According to r²SCAN, Sc3LiNa4F14 in C2/m has a density of 2.84 g/cm³ and a cohesive energy E_c of 5.05 eV/atom. According to PET-OMAD-S (machine-learned potential), thortveitite (Sc2Si2O7) has a compression modulus of 164 GPa. According to r²SCAN, YF3 in Pm-3m has an atomic volume of 20.6 Å^3/atom. As measured, YF3 (Pnma) has a volume of 11.96 Å³/atom (diffraction). According to AM05, In3PAs2 in P3m1 (remark: doubtful: it includes the strain energy of another functional's geometry) has a formation energy per atom of -0.23 eV/atom. According to r2SCAN+rVV10, CuKTe in P63/mmc has a density of 4.56 g/cm³, a ΔE vs. competing phases of 2 meV per atom and a cohesive energy E_c of 3.21 eV/atom. According to r²SCAN, InRh2Y2 in P4/mbm has an atomic volume of 21.1 Å^3/atom. According to r²SCAN, Tc2Mo2LaSi2 in Cmmm has a total magnetic moment per atom of 0.00 Bohr magnetons per atom. According to MEAM (force field), α-Ti in P63/mmc ((0001)-plane biaxial strain: +1.6%) has a wavenumber of the lowest-lying optical phonon at the Brillouin zone centre (negative if imaginary) of 174.8 1/cm. According to r²SCAN, BaS2C2N2 in C2/c (remark: without LO-TO splitting) has a highest Γ-point phonon frequency of 2088 1/cm. According to GGA-PBE, Co5Y4 in Amm2 has a total magnetic moment per atom of 0.40 Bohr magnetons per atom. According to GGA-PBEsol, ordered TlGaSe0.5Te1.5 in Fmm2 ((100)-plane biaxial strain: -1%) has a computed E_g of 0.00 eV. At the HSE06+D3 level, BiSrO2Cl in Cmcm shows a computed E_g^dir of 4.72 eV, a density of 6.37 g/cm³ and a ΔE vs. competing phases of -57 meV per atom. When BiSrO2Cl (Cmcm) is measured, the band gap is 3.5 eV (powder).